Computed values

[r2SCAN] GdRh2In [P4/mmm]: absorption of a small sphere in water (400 to 700 nm) = 16 μm²/μm³, absorption of a small sphere in water (700 to 1350 nm) = 3.8 μm²/μm³
[r2SCAN] SnLaPb2TlSe4S [No. 186]: density = 6.77 g/cm³, energy above competing phases = 26 meV/atom, cohesive energy = 3.81 eV/atom
[r²SCAN with spin–orbit coupling] AlGa2La3O9 [No. 164], free holes: highest power factor over relaxation time (300 K) = 49 ×10¹⁰ W/(m K² s), highest power factor over relaxation time (600 K) = 82 ×10¹⁰ W/(m K² s), highest power factor over relaxation time (900 K) = 98 ×10¹⁰ W/(m K² s)
[r²SCAN+rVV10] monolayer ZrS2 on HfN(100): unrelaxed work of separation = 2.174 J/m², spacing = 2.59 Å, work function of the contact = 2.244 eV, change of vacuum level on adding the sheet = 2.954 eV
[SCAN+rVV10] rutile GeO2: volume = 9.3 Å³ per atom [measured: volume 9.22 Å³/atom (diffraction)]
[SevenNet-l3i5 (machine-learned potential)] In5N4P [No. 160]: lowest optical phonon at the zone centre (negative if imaginary) = 40.03 cm⁻¹
[r²SCAN+rVV10 with HSE06 band edges] C7H10Al3FNO12P3 [No. 2], H vacancy defect (VH), 2i site at (0.07, 0.42, 0.41): unpaired electrons (charge 0) = 1, unpaired electrons (charge -1) = 0.00
[r²SCAN+rVV10] EuPb3I8 [No. 166]: electrons per atom (filled shells, Pb 6s) = 2.0, band centre from the valence band top (filled shells, Pb 6s) = -9.04 eV, electrons per atom (filled shells, Pb 6p) = 1.6, electrons per atom (filled shells, Eu 5d) = 1.3, electrons per atom (filled shells, Eu 4f) = 7.0, band centre from the valence band top (filled shells, Eu 4f) = -0.13 eV
[r²SCAN+rVV10] C2/m TaSb2(20-1) on Pnnm FeP2(010): shortest distance across = 2.48 Å, interface dipole = -0.29 eV
[HSE06] KScO2 [P63/mmc], at 10 GPa: theoretical band gap = 5.54 eV
[r²SCAN+rVV10] Bi3Pt2Se [No. 164]: net magnetic moment = 0.00 μB per atom
[r2SCAN] FeVB [No. 189]: elastic constant (C11) = 482 GPa, elastic constant (C12) = 97.0 GPa, elastic constant (C13) = 167 GPa, elastic constant (C33) = 417 GPa, elastic constant (C44) = 223 GPa
[r²SCAN+U] hexagonal NiTlF3 [No. 194]: shear modulus = 31.2 GPa, Young's modulus = 82.2 GPa, Poisson ratio = 0.32, density = 7.49 g/cm³, hydrostatic bulk modulus = 74.5 GPa, universal anisotropy index = 0.03
[r²SCAN+rVV10] SnN2O6 [No. 164]: net magnetic moment = 0.00 μB per atom
[r²SCAN+rVV10 and r²SCAN] ErTlS2 [No. 166]: strongest Raman line = 283 cm-1, mean electronic permittivity = 6.69
[PBEsol] LaPb2TaO6 [I4/m]: mean electron effective mass = 0.33 electron masses
[r²SCAN+rVV10] NaCl-type ThGe(100)/orthorhombic BaZnF4(010) (remark: this method failed a lab check: work of separation): work of separation = 0.86 J/m²
[r2SCAN] ZnSr2P2 [No. 36] (remark: signs depend on the cell's orientation): second-harmonic coefficient (d33) = -10.4 pm/V, second-harmonic coefficient (d32) = 6.62 pm/V, second-harmonic coefficient (d31) = -0.58 pm/V
[HSE06] SiO2 [No. 9], (001) surface plane, outermost layer a half layer of O, subsurface Si, O and O, from the bulk band edges: surface ionization energy = 11.45 eV [measured: SiO2 (amorphous): surface ionisation energy 9.4 eV]
[r2SCAN] YPt7Sb2P2 [I4/mmm]: resistivity times mean free path along worst axis = 29.7 ×10⁻¹⁶ Ω m²
[r2SCAN] Pt3Co [No. 25]: colour CIELAB (L*) = 86, colour CIELAB (a*) = -1, colour CIELAB (b*) = 4, colour CIELAB (C*) = 4
[r2SCAN] Hf3CPN [No. 164]: permittivity at 633 nm (ε1) = -8.8, permittivity at 633 nm (ε2) = 14
[r2SCAN] Pd3Co2Fe [No. 65]: volume = 13.4 Å³ per atom
[r²SCAN+rVV10] rhombohedral GeSb2Te4(0001)/rock-salt MgO(100): work of separation = 0.32 J/m², shortest distance across = 3.41 Å, interface dipole = 0.13 eV